Ce5C2Br9 (Pnma) by r2SCAN+U => volume 29.2 Å³ per atom [lab value: volume 28.31 Å³/atom (293 K, diffraction)]
Mo₂Pd₃Pt₄ (C2/m) by r²SCAN => mean Bader charge (Mo) 1.22 e, mean Bader charge (Pd) -0.16 e, mean Bader charge (Pt) -0.49 e
CrSb2F (I4/mmm) by r²SCAN => interband ε2 (0.5 eV) 41, interband ε2 (0.75 eV) 46, interband ε2 (1 eV) 49, interband ε2 (1.25 eV) 27, interband ε2 (1.5 eV) 24, interband ε2 (2 eV) 25
scheelite-type SrMoO₄, neutral V_{Sr}, Sr-rich conditions by r²SCAN => change of net moment 0.0 μB
ordered Cd₀.₂₅Zn₀.₇₅Te (P4̄3m), V_{Cd}, under the most favorable growth conditions for the defect by r2SCAN+rVV10 with HSE06 band edges => formation energy with Fermi level at valence band top (charge +4) 2.79 eV, formation energy with Fermi level at valence band top (charge +3) 2.27 eV, formation energy with Fermi level at valence band top (charge +2) 2.05 eV, formation energy with Fermi level at valence band top (charge +1) 2.17 eV, formation energy with Fermi level at valence band top (charge 0) 1.87 eV, formation energy with Fermi level at valence band top (charge -1) 1.94 eV
CdSb₂O₄ (C2/m) by r2SCAN+rVV10 => mean electron effective mass 0.77 electron masses
MoGaO₄ (Cmmm) by GGA-PBEsol (remark: without LO-TO splitting) => highest zone-center phonon frequency 812 cm⁻¹
CdZn4O5 (I-4m2) by r²SCAN => highest polar longitudinal frequency 545 cm-1
ilmenite-type MgSnO₃, Mn_{Sn} by r2SCAN with HSE06 band edges => zero phonon line (electron capture at charge +1) 3.61 eV, relaxation energy (electron capture at charge +1) 0.77 eV, mean phonon energy (electron capture at charge +1) 68 meV, lower bound on the Huang Rhys factor (electron capture at charge +1) 11.4, classical barrier to nonradiative capture (electron capture at charge +1) 2.61 eV, emission peak if radiative (electron capture at charge +1) 2.84 eV
layered LiNbO₂ by r2SCAN + SOC => valence spin splitting 0.00 meV, valence spin splitting coefficient α 0.00 eV Å, conduction spin splitting 0.00 meV, conduction spin splitting coefficient α 0.00 eV Å
Bi₂₄OsAs₇S₄₈ (P1) by r2SCAN+rVV10 => largest atomic moment 0.81 μB, magnetisation 0.02 T
C6H2PO2F5 (P21), O vacancy, site 2a at 0.26 0.17 0.03 by HSE => transition level above valence band (+1/0) 0.51 eV, transition level below conduction band (+1/0) 4.53 eV